DFT results

At the r²SCAN level, AlNbO$_4$ (Cmmm) (under uniaxial strain of +1.5% in the [100] direction) shows a volume of 10.4 Å³/atom.
At the r²SCAN level, Ca8Au2Bi (C2/m) shows a volume of 32.6 Å³/atom.
At the revTPSS level, Mo2S3 (P21/m) shows a volume of 16.3 Å³/atom. Experiment gives it a volume of 16.48 Å³/atom (diffraction).
At the r2SCAN+U level, PbNi$_3$O$_4$ (P4/nmm) shows a volume of 13.1 Å³/atom.
According to GGA-PBEsol, SrSnSe2 (P4/mmm) has a volume of 28.1 Å³/atom.
According to r²SCAN, Lu$_2$Nb$_2$S$_3$O$_5$ (P1) has a volume of 15.7 Å³/atom.
According to r²SCAN, Ir$_4$PtIn$_5$ (P4/mmm) has a volume of 16.9 Å³/atom.
According to r²SCAN, TiNb$_2$Si$_2$C$_5$ (P3m1) has a volume of 12.4 Å³/atom.